Computed values

compound  space group  case  method  result  measured
In2Te2Se  Cc, No. 9  -  r2SCAN and r2SCAN+rVV10  largest Pockels coefficient 16.1 pm/V; largest n3r 377 pm/V; largest n3r over the permittivity along the field 25.5 pm/V  -
BaHgSnS4  Ama2, No. 40  -  GW (G₀W₀@r2SCAN)  calculated band gap 3.22 eV  band gap = 2.77 eV (powder)
P-3m1 MgI2(0001) on P-3m1 Ge2As2Te5(0001)  -  -  r2SCAN+rVV10 with HSE06 band edges  valence offset (film less substrate) -2.03 eV; conduction offset (film less substrate) 1.66 eV  -
Ti2Nb3Se6  P63/mcm  -  vdW-DF3-opt2  magnetic moment 0.00 μB per atom  -
TiFeIrGa  F-43m, No. 216  -  DFT-HSE06  calculated band gap 1.35 eV  -
HfS2I2  P-1, No. 2  -  rev-vdW-DF2  hole mass (harmonic mean over directions) 1.318 m_e  -
CsMnI3  P63/mmc, No. 194  (10-10) surface, outermost layer CsI, subsurface 2 I, from the bulk band edges  r2SCAN+U+rVV10  surface ionization energy 5.33 eV  -
AgAlO2  P63/mmc  Al 2p core level, reference: aluminium, in space group 225  DFT-r2SCAN  binding energy from the valence band top 72.56 eV; binding energy shift -0.14 eV; initial state part of the shift -2.12 eV; screening part of the shift 1.97 eV  -